InGa2PaCl8 in P2/m
functional: r2SCAN+rVV10
density of states effective mass for electrons: 25 m_0
electron effective density of states (Nc) at 300 K: 3.2e+21 cm⁻³
gap to the next-higher conduction band: 0.18 eV
hole effective mass: 6.0 m_0
m_h* (∥ layers): 4.9 m_0
DOS effective mass m*_DOS (holes): 8.7 m_0

Rb2TiBr6 in Fm-3m
functional: r2SCAN+rVV10
density of states effective mass for electrons: 7.7 m_0
electron effective density of states (Nc) at 300 K: 5.3e+20 cm⁻³
gap to the next-higher conduction band: 0.00 eV
hole effective mass: 1.4 m_0
DOS effective mass m*_DOS (holes): 5.6 m_0
N_V (300 K): 3.4e+20 cm⁻³

Gd2PuO6 in P-3m1
functional: r²SCAN
density of states effective mass for electrons: 17 m_0
electron effective density of states (Nc) at 300 K: 1.8e+21 cm⁻³
energy difference from the first conduction band to the next with the same spin: 0.17 eV
energy separation to the opposite-spin conduction band minimum: 0.67 eV
hole effective mass: 2.5 m_0
DOS effective mass m*_DOS (holes): 2.1 m_0

PrSbO4 in P21/c
functional: r²SCAN
density of states effective mass for electrons: 0.48 m_0
electron effective density of states (Nc) at 300 K: 8.2e+18 cm⁻³
gap to the next-higher conduction band: 0.83 eV
hole effective mass: 4.7 m_0
DOS effective mass m*_DOS (holes): 8.6 m_0
N_V (300 K): 6.3e+20 cm⁻³

Sr2CeHfO6 in P21/c
functional: r²SCAN
density of states effective mass for electrons: 50 m_0
electron effective density of states (Nc) at 300 K: 8.7e+21 cm⁻³
gap to the next-higher conduction band: 0.00 eV
hole effective mass: 4.4 m_0
DOS effective mass m*_DOS (holes): 15 m_0
N_V (300 K): 1.5e+21 cm⁻³

Ag3Cl2F in I4/mmm
functional: r²SCAN
density of states effective mass for electrons: 0.34 m_0
electron effective density of states (Nc) at 300 K: 5e+18 cm⁻³
gap to the next-higher conduction band: 2.29 eV
hole effective mass: 0.84 m_0
DOS effective mass m*_DOS (holes): 3.5 m_0
N_V (300 K): 1.6e+20 cm⁻³

Ag2Te4O11 in P-1
functional: r²SCAN
density of states effective mass for electrons: 1.1 m_0
electron effective density of states (Nc) at 300 K: 2.9e+19 cm⁻³
gap to the next-higher conduction band: 0.74 eV
hole effective mass: 9.3 m_0
DOS effective mass m*_DOS (holes): 11 m_0
N_V (300 K): 9e+20 cm⁻³

Ba2BiRuO6 in P63/mmc
functional: r²SCAN
density of states effective mass for electrons: 7.7 m_0
electron effective density of states (Nc) at 300 K: 5.4e+20 cm⁻³
energy difference from the first conduction band to the next with the same spin: 0.00 eV
hole effective mass: 0.42 m_0
DOS effective mass m*_DOS (holes): 0.56 m_0
N_V (300 K): 1.1e+19 cm⁻³

BaMgVF6 in P-31c
functional: r2SCAN+U
density of states effective mass for electrons: 0.35 m_0
electron effective density of states (Nc) at 300 K: 5.1e+18 cm⁻³
energy difference from the first conduction band to the next with the same spin: 0.95 eV
energy separation to the opposite-spin conduction band minimum: 0.20 eV
DOS effective mass m*_DOS (holes): 31 m_0
N_V (300 K): 4.2e+21 cm⁻³

MnSc2NpO8 in Cmmm
functional: r²SCAN
density of states effective mass for electrons: 2.4 m_0
electron effective density of states (Nc) at 300 K: 9.3e+19 cm⁻³
energy difference from the first conduction band to the next with the same spin: 0.00 eV
hole effective mass: 23 m_0
DOS effective mass m*_DOS (holes): 13 m_0
N_V (300 K): 1.2e+21 cm⁻³

chalcopyrite CuGaS2 in I-42d
functional: r²SCAN
density of states effective mass for electrons: 0.18 m_0
electron effective density of states (Nc) at 300 K: 1.9e+18 cm⁻³
gap to the next-higher conduction band: 1.03 eV
hole effective mass: 0.91 m_0
DOS effective mass m*_DOS (holes): 0.94 m_0
N_V (300 K): 2.3e+19 cm⁻³
expt.: hole mass = 0.69 m_e (single crystal, Hall-effect analysis)

Al2AmTe4 in P4/nbm
functional: r2SCAN+rVV10
density of states effective mass for electrons: 0.15 m_0
electron effective density of states (Nc) at 300 K: 1.5e+18 cm⁻³
energy difference from the first conduction band to the next with the same spin: 0.82 eV
energy separation to the opposite-spin conduction band minimum: 0.21 eV
hole effective mass: 3.7 m_0
DOS effective mass m*_DOS (holes): 3.6 m_0